Simulation summary

Q: What does MS-PBEl give for Ag3In intermetallic (space group I4/mmm, tetragonal)?
A: The volume is 18.2 Å³ per atom.
In experiments on Ag3In (Pm-3m), the volume is 17.79 Å³/atom (diffraction).

Q: What does r²SCAN+D3(BJ) give for C3H9IPb (space group P2_1/m, monoclinic)?
A: The volume is 12.9 Å³ per atom.

Q: What does r2SCAN meta-GGA give for Ti3InCN (space group P-3m1, trigonal)?
A: The volume is 13.0 Å³ per atom.

Task: estimate the r2SCAN meta-GGA result for LuMoO3 (space group P-1).
Answer: volume 12.3 Å³ per atom

Task: estimate the HSE06+D3(BJ) result for TaNb3Se8 (space group R3m).
Answer: volume 20.4 Å³ per atom

Task: estimate the r²SCAN+rVV10 result for KTl2SbCl6 (space group R3, rhombohedral).
Answer: volume 31.2 Å³ per atom

Task: estimate the PET-OMAD-S (machine-learned potential) result for HfZrCN (space group P4/mmm).
Answer: volume 12.0 Å³ per atom

Task: estimate the r²SCAN+U+rVV10 result for K2NiCl5 (potassium nickel chloride) (space group I4mm, tetragonal).
Answer: volume 26.4 Å³ per atom

Q: What does r2SCAN meta-GGA give for PdSnAs2 (palladium tin arsenide) (space group C2/m, monoclinic)?
A: The volume is 20.8 Å³ per atom.

Task: estimate the r2SCAN meta-GGA result for TbB4 (terbium boride) (space group P4/mbm, tetragonal).
Answer: volume 10.2 Å³ per atom
As measured, it has a volume of 10.25 Å³/atom (diffraction).

Task: estimate the r2SCAN meta-GGA result for Y2Ni2Sn (space group Immm).
Answer: volume 19.8 Å³ per atom

Task: estimate the r2SCAN meta-GGA result for Mo3Ru2Ni intermetallic (space group P-6m2, hexagonal).
Answer: volume 14.1 Å³ per atom

Q: What does DFT (PBEsol) give for BeZn2CdSe4 (space group P-42m)?
A: The volume is 22.2 Å³ per atom.

Task: estimate the MACE-MPA-0 (machine-learned potential) result for Rb3CrTe4 (rubidium chromium telluride) (space group I-43m, cubic) (-1.5% biaxial strain parallel to (001)).
Answer: volume 43.0 Å³ per atom

Task: estimate the r2SCAN meta-GGA result for Ni3InSn5 intermetallic (space group P6/mmm, hexagonal).
Answer: volume 20.7 Å³ per atom

Q: What does r2SCAN meta-GGA give for Ba2CdIn (space group Fm-3m)?
A: The volume is 38.3 Å³ per atom.